In the lab, C10H6N2O2 (P-1) shows a volume of 11.17 Å³/atom (293 K, diffraction). We ran rVV10 on C10H6N2O2 in #2 (remark: doubtful: the cell isn't fully relaxed) and found that its volume per atom is 10 Å^3/atom.

We ran rVV10 on C15 HfV2 in Fd-3m and found that its magnetic moment per atom is 0.0 μ_B/atom.

We ran DFT (PBEsol) on Ga2 O5 Zn2 in #160 ((10-10)-plane biaxial strain: +3%, cell clamped out of plane) and found that its calculated smallest valence-to-conduction band gap at the same k-point is 0.854 eV.

When Ba3Ti2VO9 in C2/m is calculated with r2SCAN+U, the average Ba Bader charge is 1.58 e, the average Ti Bader charge is 2.35 e, the average V Bader charge is 2.20 e and the average O Bader charge is -1.29 e.

When Sb1 Sc1 Tb1 in #129 is calculated with r2SCAN+rVV10, the shortest Sc–Sb distance is 3.05 Å and the shortest Tb–Sb distance is 3.14 Å.

We ran r2SCAN meta-GGA on Nb2Zn in I4/mmm and found that its mass density is 8.319 g cm⁻³, its mean distance to the closest neighbouring atom is 2.754 Å, its unit-cell parameter a is 3.431 Å, its unit-cell edge length c is 8.520 Å and its ⟨d_NN⟩ (Zn site, 10-fold coordination) is 2.807 Å.

In experiments on YVO4 (I41/amd), the size of the birefringence is 0.2268 (single crystal, at 589 nm, positive uniaxial). In experiments on YVO4 (tetragonal, I41/amd), the refractive index is 2.1 (single crystal, average index). When scheelite-type YVO4 is calculated with r2SCAN meta-GGA, the high-frequency dielectric constant is 4.59, the lattice contribution to the static dielectric constant is 11.0, the optical refractive index is 2.14, the birefringence Δn is 0.094, the below-bandgap Fresnel reflectance is 0.132 and the electronic polarisability is 9.21 Å³ per formula unit.

When CaRhAs in I41md is calculated with r2SCAN meta-GGA, the principal component of the electric field gradient at the arsenic site is -4.16 ×10²¹ V/m², the η of the EFG at As is 0.93, the absolute value of eQV_zz/h at the arsenic nucleus is 31.3 MHz and the highest-frequency As NQR line is 17.7 MHz.

We ran r2SCAN+rVV10 shifted to the HSE06 gap on Ac3 Pu1 Rb3 S8 in #166 and found that its ordinary refractive index at 589 nm is 2.28 and its n (E ∥ c, λ = 589 nm) is 2.02.

We ran r2SCAN+rVV10 on Hg2CdS3 in Cc and found that its calculated bandgap is 0.3 eV.

When Ta4NbMn5 in P4/mmm is calculated with r2SCAN meta-GGA, the Drude plasma energy ħΩ_p is 4.39 eV, the square root of the mean-square Fermi velocity is 6.70 ×10⁵ m/s, the interconnect figure of merit ρλ is 17.5 ×10⁻¹⁶ Ω m², the minimum unscreened plasma frequency is 4.12 eV, the plasma frequency along the direction where it is highest is 4.52 eV and the product of resistivity and electron mean free path along the most favourable axis is 16.6 ×10⁻¹⁶ Ω m².

When conduction-band electrons in S2 Se1 in #5 is calculated with HSE06+SOC, the thermoelectric power at 300 K and a carrier density of 1e+18 cm⁻³ is -499 μV/K, the thermoelectric power at 300 K and a carrier density of 1e+19 cm⁻³ is -304 μV/K, the thermoelectric power at 300 K and a carrier density of 1e+20 cm⁻³ is -138 μV/K and the thermoelectric power at 300 K and a carrier density of 1e+21 cm⁻³ is -80 μV/K.

When Co1 Fe6 Ir1 in #65 is calculated with r2SCAN meta-GGA, the density of states at the Fermi level is 0.30 per eV per atom.

When Al2 In1 Sb3 in #44 is calculated with r2SCAN meta-GGA, the formation enthalpy is -0.2 eV atom⁻¹.

We ran r2SCAN meta-GGA on Ca2AgAu4Sn3 in P-4m2 and found that its average Ca Bader charge is 1.48 e, its average Ag Bader charge is -0.06 e, its average Au Bader charge is -0.96 e and its average Sn Bader charge is 0.32 e.

We ran HSE06 hybrid DFT on Ca2 Ga1 Pt2 Sn3 in #8 (at 0.5 GPa) and found that its average DOS within approximately ±0.2 eV of the Fermi level is 0.281 states/eV per atom.